First-principles data

Crystal & Space group & System & Method & Remark & Result & lab value \\
\hline
Ga4Al4Se7S & P3m1, trigonal & +1.5% equibiaxial strain in (0001) & mBEEF & - & calculated E_g (direct) 1.255 eV & - \\
GaNbO4 & I-4m2, tetragonal & in the AlNbO4 lattice & HSE06 & - & calculated E_g (direct) 3.697 eV & - \\
BaSrSn2N4 & I-4, tetragonal & +0.5% axial strain in the [110] direction & HSE06 & - & calculated E_g (direct) 2.268 eV & - \\
SnSb2Te4 & R-3m, rhombohedral & -1.5% axial strain in the [1-100] direction & r²SCAN & - & calculated E_g (direct) 0.402 eV & - \\
SrFe2S4 & I4/m, tetragonal & - & HSE06 & - & calculated E_g (direct) 2.758 eV; maximum site-projected spin moment 3.719 μ_B & - \\
body-centered cubic SF6 & - & under an applied pressure of 8 GPa & LC-ωPBE & - & calculated E_g (direct) 15.61 eV & - \\
AgZnAsO4 & I-4, tetragonal & - & r²SCAN & - & calculated E_g (direct) 2.018 eV & - \\
HRhSe2 & Pmn2_1, orthorhombic & in the HRhS2 lattice & HSE12 & - & calculated E_g (direct) 1.070 eV & - \\
Pb3Mg3Se5Te & P3m1 & - & PBEsol & - & calculated E_g (direct) 1.566 eV & - \\
PbZnSeTe & Cc & - & LDA & - & calculated E_g (direct) 1.176 eV & - \\
BaNiF6 & R-3m, rhombohedral & uniaxial strain ∥ [1-100]: +2%, transverse dimensions constant & r2SCAN+rVV10 & - & calculated E_g (direct) 2.107 eV & - \\
ordered Mg0.75Zn0.25O & Imm2, orthorhombic & - & RS-DDH & - & calculated E_g (direct) 5.642 eV & - \\
C4H10N4O2 & P-1 & at 2 GPa & rVV10 & doubtful: the cell may not be fully relaxed & calculated E_g (direct) 4.644 eV & - \\
scheelite-type SrWO4 & - & +1.6% axial strain in the [110] direction & SCAN0 & - & calculated E_g (direct) 7.070 eV & - \\
KPb2C2O6F & P6_3/mmc, hexagonal & atomically thin sheet, 1L & HSE06+D3 & - & calculated E_g (direct) 4.596 eV; harmonic average of the effective mass of holes over crystal directions 1.061 m₀ & bulk KPb2C2O6F (P63/mmc): band gap = 3.9 eV (UV-vis absorption edge) \\
MgCdTeS & Pm, monoclinic & +3.6% shear deformation between [001] and [010] & evGW0@r2SCAN & - & calculated E_g (direct) 2.342 eV & - \\
CaSb2F12 & C2 & - & HSE06+D3(BJ) & - & calculated E_g (direct) 7.345 eV & - \\
AgCd2AlTe4 & I-42m, tetragonal & under an applied pressure of 4.5 GPa & LDA & - & calculated E_g (direct) 0.951 eV & - \\
CsAs4N3O6 & P6/mmm, hexagonal & +1.8% shear deformation between [1-100] and [11-20] & r²SCAN & - & calculated E_g (direct) 3.701 eV & - \\
Rb2ZnSnTe4 & I-42m, tetragonal & -1% axial strain in the [001] direction & LDA & - & calculated E_g (direct) 1.016 eV & - \\
In2Al2N3P & Cm & - & HSE06 & - & calculated E_g (direct) 0.581 eV & - \\
CaSiN2 & I-42d, tetragonal & - & LDA & - & calculated E_g (direct) 4.023 eV & CaSiN2 (Pbca): optical gap = 4.5 eV (at an unstated temperature, by diffuse reflectance) \\
Si7C & I-42m, tetragonal & under an applied pressure of 5 GPa & sX-LDA & - & calculated E_g (direct) 0.592 eV & - \\
half-Heusler ZrPdGe & - & - & HSE06 & - & calculated E_g (direct) 1.717 eV & - \\